In experiments on RbCl (Fm-3m), the highest zone-centre phonon is 118 cm⁻¹ (film, far-infrared transmission). When B2 RbCl is calculated with PET-OMAD-S (machine-learned potential) (remark: without LO-TO splitting), the highest zone-center phonon frequency is 98 cm-1.

When ordered SrHf0.5Zr0.5O3 [#87] is calculated with r²SCAN (remark: without LO-TO splitting), the highest zone-center phonon frequency is 819 cm-1.

Experiment gives ZnO (P63mc) a highest zone-centre phonon of 552 cm⁻¹ (the silent B1 mode, at 10 K, by inelastic neutron scattering, on a single crystal). We ran GGA-PBEsol on zinc oxide (ZnO) [#216] (under 3 GPa) (remark: without LO-TO splitting) and found that its highest zone-center phonon frequency is 401 cm-1.

In the lab, unstrained NbC (Fm-3m) shows a zone-centre TO phonon of 17 THz, or 567 cm⁻¹ (zone-centre optical mode, TO and LO not distinguished). When rock-salt NbC [#225] (+0.8% equibiaxial strain in (111)) is calculated with GGA-PBEsol (remark: without LO-TO splitting), the highest zone-center phonon frequency is 531 cm-1.

When RhCuAg2 intermetallic [#123] is calculated with PET-OMat-S (machine-learned potential) (remark: without LO-TO splitting), the highest zone-center phonon frequency is 200 cm-1.

In experiments on unstrained AlAs (zinc blende, F-43m), the highest zone-centre phonon is 363 cm⁻¹ (Raman). We ran GGA-PBEsol on aluminum arsenide (AlAs) (+1.5% equibiaxial strain in (110)) (remark: without LO-TO splitting) and found that its highest zone-center phonon frequency is 348 cm-1.

Experiment gives V2O5 (Pmmn) a highest zone-centre phonon of 992 cm⁻¹ (Raman spectroscopy). We ran r²SCAN on vanadium oxide (V2O5) [#44] (remark: without LO-TO splitting) and found that its highest zone-center phonon frequency is 1013 cm-1.

In experiments on TaP (non-centrosymmetric body-centred tetragonal (NbAs type), I41md) at ambient pressure, the highest zone-centre phonon is 410.9 cm⁻¹ (single crystal, 300 K, polarized micro-Raman). When tantalum phosphide (TaP) [#109] (under 2 GPa) is calculated with GGA-PBEsol (remark: without LO-TO splitting), the highest zone-center phonon frequency is 414 cm-1.